Crystal & Symmetry & System & expt. & Theory & Remark & Result \\
\hline
ordered TiGe$_{1.5}$Si$_{0.5}$ & Pmma & - & - & r2SCAN & - & formation enthalpy -0.43 eV atom⁻¹ \\
Tm$_2$NiSn$_6$ & Cmmm & - & - & r2SCAN & - & CIELAB lightness 81; CIE 1976 a* coordinate 2; color parameter b* 3; C* value in CIELAB color space 4 \\
SrRh2Ga2 & P4/nmm & - & - & r2SCAN & - & absorptive part of the interband relative permittivity at 0.5 eV 79; absorptive part of the interband relative permittivity at 0.75 eV 52; absorptive part of the interband relative permittivity at 1 eV 33; absorptive part of the interband relative permittivity at 1.25 eV 33; absorptive part of the interband relative permittivity at 1.5 eV 27; absorptive part of the interband relative permittivity at 2 eV 17 \\
magnesium dimolybdate (MgMo$_2$O$_7$) & P2$_1$/c & - & - & r2SCAN+U, scaled to measurement & relaxed in a mixed state, so perhaps too high & photoluminescence (PL) emission energy of divalent manganese from r2SCAN with a Hubbard U correction 1.76 eV \\
Cs$_2$KIrO$_6$ & Fm$\bar{3}$m & - & - & r2SCAN & - & avg. on-site spring constant k of Cs 33 N/m; avg. on-site spring constant k of K 56 N/m; avg. on-site spring constant k of Ir 922 N/m; avg. on-site spring constant k of O 205 N/m \\
NiIn$_2$ & Fm$\bar{3}$m & - & - & r2SCAN & - & ρ(300 K) 4.9 μΩ cm \\
La$_{12}$AlSn$_3$ & P4/mmm & - & - & BEEF-vdW & - & density of states N(E) averaged over approximately E$_F$ ± 0.4 eV 1.326 states/eV per atom \\
Mo2VC & P63/mmc & - & - & PBEsol & - & formation enthalpy 0.04 eV atom⁻¹ \\
MgAlON(110) slab & Pca2$_1$ & MgO-terminated, with AlN beneath, from the bulk band edges & - & HSE06 & - & conduction band minimum below the vacuum level 1.33 eV \\
LuAl$_2$GaN$_4$ & Pmm2 & - & - & PBEsol & - & m$_e$* 0.45 m₀ \\
ZnInAl & P2$_1$/m & - & - & r2SCAN & - & optical reflectivity R at 450 nm 82 %; optical reflectivity R at 550 nm 81 %; optical reflectivity R at 633 nm 80 %; optical reflectivity R at 650 nm 79 % \\
ZrGe$_2$/β-Ga$_2$O$_3$ (100) contact & - & - & - & r2SCAN & - & areal energy density of the interface -1.14 J m-2 \\
ZnInAsTe & Pmn21 & - & - & an optimally tuned hybrid (PBE-based, with a spin-orbit correction) & - & calculated band gap indirectness (E$_{dir}$ − E$_g$) from the optimally tuned hybrid 0.00 eV \\
TiTa$_3$Mo & Cm & - & - & r2SCAN & - & V$_{zz}$(Ti) -1.05 ×10²¹ V/m²; electric field gradient asymmetry η at the titanium nucleus 0.49; Ti NQCC (absolute value) 6.26 MHz; frequency of the uppermost Ti NQR line 1.31 MHz; V$_{zz}$(Mo) 1.84 ×10²¹ V/m²; electric field gradient asymmetry η at the molybdenum nucleus 0.98 \\
BiAl2Te4 & P4/nnc, tetragonal & - & - & r2SCAN+rVV10 & - & elastic shear modulus 17.3 GPa; Young's modulus 41.0 GPa; Poisson's ratio σ 0.19; density 5.50 g/cm^3; B 21.0 GPa; A^U 0.29 \\
PtSnTe & Pca2$_1$ & p-type carriers & - & r2SCAN with spin–orbit coupling & The undoped crystal's own electrons and holes change the coefficient by 10 μV/K or more up to 10¹⁹ per cm³ at 300 K, up to 10²⁰ at 600 K and up to 10²⁰ at 900 K, and the second set's often at heavier doping and lower temperature too. Those values hang on the gap, and on giving electrons and holes the same relaxation time. r2SCAN usually makes a gap too narrow. HSE06 gives these bands a gap of 0.17 eV & largest ratio of power factor to scattering time at room temperature with a thermopower of at least 100 μV/K in magnitude 27 ×10¹⁰ W/(m K² s) \\
Mg$_3$WIr$_4$ & P4/mmm & - & - & r2SCAN & - & formation enthalpy -0.42 eV atom⁻¹ \\
ordered ZrGe$_{0.5}$Si$_{0.5}$Te & P$\bar{4}$m2 & - & - & r2SCAN+rVV10 & - & energy of exfoliation 29.0 meV Å⁻²; E$_{exf}$ 67 meV atom⁻¹; monolayer DOS at E$_F$ 0.23 per eV per atom; Φ$_{monolayer}$ 4.85 eV; monolayer thickness between outermost atomic centers 7.02 angstrom \\
AgInCl4 & P-42c & - & - & r2SCAN & - & r²SCAN bandgap excluding SOC 2.78 eV \\
1T-TiSe2 & P-3m1 & no spin & TiSe2 (P-3m1): volume 21.80 Å³/atom (diffraction) & r2SCAN+rVV10 & - & mean atomic volume 22.1 A^3/atom \\
Rb$_2$Cu$_3$PdF$_{12}$ & R$\bar{3}$m & - & - & r2SCAN+U & - & mean atomic volume 15.5 A^3/atom \\
Yb on InP(001) & - & - & - & r2SCAN with HSE06 band edges & this method failed a lab check: a barrier's change between two contacts on one III–V crystal; this method failed a lab check: a barrier's change between two nitrides or other such compounds on Si or Ge & Φ$_{Bn}$ 0.14 eV; Φ$_{Bp}$ 1.19 eV \\
CsSeO$_2$Cl & P2$_1$/m & - & - & r2SCAN & - & E$_{hull}$ 0.0 meV atom⁻¹; cohesive energy of the solid 3.36 eV atom⁻¹; density 3.45 g/cm^3 \\
GaIn$_2$Sb$_3$ & P3m1 & - & - & PET-OMAD-S (machine-learned potential) & - & shear modulus (VRH average) 21.73 GPa; modulus of elasticity (Hill average) 55.87 GPa; elastic constant C$_{11}$ 75.73 GPa; elastic constant C$_{12}$ 28.42 GPa; elastic constant C$_{13}$ 24.74 GPa; elastic constant C$_{33}$ 83.04 GPa \\